First-principles data

Crystal	Symmetry	System	Functional	Remark	top zone-centre optical mode [cm-1]	measured
tetragonal Sc2Zr2Ag intermetallic	I4/mmm	-	SevenNet-l3i5 (machine-learned potential)	without LO-TO splitting	196	-
rhombohedral CdInPSe	R3m	-	r2SCAN+rVV10	without LO-TO splitting	307	-
trigonal Se	-	+1.5% uniaxial strain along [11-20]	MACE-MPA-0+D3(BJ) (machine-learned potential)	without LO-TO splitting	207	unstrained Se (trigonal, P3121): highest zone-centre phonon 233 cm⁻¹ (vibrational spectroscopy)
orthorhombic SrAuZn2Ga intermetallic	Imm2	-	HSE	without LO-TO splitting	169	-